NaBiS2 in R-3m; PBE; volume: 24 A^3/atom
RhTa3 in Pm-3m; PBE; volume: 17 A^3/atom
BaNbO2N in Ima2; HSE06; volume: 14 A^3/atom
Na8S3O in Pm-3m; r2SCAN+rVV10; volume: 20 A^3/atom
TiSnF6 in R-3; r2SCAN+rVV10; volume: 12 A^3/atom
LiCdBi in F-43m; r2SCAN+rVV10; volume: 26 A^3/atom
wurtzite ZnO in P63mc, -1.5% biaxial strain in the (0001) plane; PBEsol; volume: 12 A^3/atom [measured: unstrained ZnO (P63mc): volume = 11.90 Å³/atom (293 K, diffraction)]
HfSn2SeS5 in P3m1; r2SCAN+rVV10; volume: 23 A^3/atom
La4BiO4Br in C2/m; r2SCAN+rVV10; volume: 22 A^3/atom
SrCa2Tl3 in P4/mmm; r2SCAN; volume: 30 A^3/atom
NaI in Fm-3m; rSCAN; volume: 34 A^3/atom [measured: volume = 33.90 Å³/atom (diffraction)]
InSbSe2Te in R3m, +2% biaxial strain in the (0001) plane; PBEsol+D3(BJ); volume: 26 A^3/atom
antiperovskite Sr3NSb in Pm-3m; WC; volume: 27 A^3/atom
rutile SnO2 in P42/mnm, started as Pnnm; MACE-MPA-0 (machine-learned potential); volume: 13 A^3/atom [measured: volume = 11.92 Å³/atom (diffraction)]
NiAl3 in Pnma; PBE; volume: 15 A^3/atom
U9N8 in C2/m; r2SCAN; volume: 15 A^3/atom
KMgH3 in Pm-3m, -1.5% uniaxial strain along [111]; PBE+D3(BJ); volume: 12 A^3/atom [measured: unstrained KMgH3 (Pm-3m): volume = 13.04 Å³/atom (diffraction)]
RuIr in P4/mmm; PBE; volume: 14 A^3/atom
ScRhP in P-62m; r2SCAN; volume: 15 A^3/atom
cubic BAs in F-43m; PET-OMat-S+D3(BJ) (machine-learned potential); volume: 14 A^3/atom [measured: volume = 13.63 Å³/atom (diffraction)]
Ba5Ga5Sn in P-6m2; r2SCAN; volume: 31 A^3/atom
half-Heusler ScAuSn, at 1.5 GPa; PBEsol; volume: 22 A^3/atom [measured: ScAuSn (F-43m) at ambient pressure: volume = 22.04 Å³/atom (diffraction)]
ordered Mg0.5Zn0.5Se in R3m; PBE; volume: 25 A^3/atom
NaAlS2 in Pna21; PBE; volume: 24 A^3/atom
ZnSn3O4 in Pmm2, at 4.5 GPa; PBE+D3(BJ); volume: 15 A^3/atom
ordered Mg0.5Zn0.5O in R-3m, -0.8% uniaxial strain along [1-100]; PET-OMAD-S (machine-learned potential); volume: 10 A^3/atom
Rb2AgSbI6 in P-3; r2SCAN+rVV10; volume: 41 A^3/atom
simple cubic As; PBE; volume: 20 A^3/atom [measured: As (R-3m): volume = 21.52 Å³/atom (299 K, diffraction)]
body-centered tetragonal In; PET-OMAD-S (machine-learned potential) (remark: doubtful); volume: 26 A^3/atom [measured: volume = 25.49 Å³/atom (diffraction)]
ScPt2Si2 in C2/m; PBEsol; volume: 16 A^3/atom
hexagonal PtSn, at 6 GPa; PBEsol; volume: 19 A^3/atom [measured: PtSn (P63/mmc) at ambient pressure: volume = 19.91 Å³/atom (diffraction)]
cubic Sr2Si; PBE; volume: 37 A^3/atom [measured: Sr2Si (Pnma): volume = 33.35 Å³/atom (diffraction)]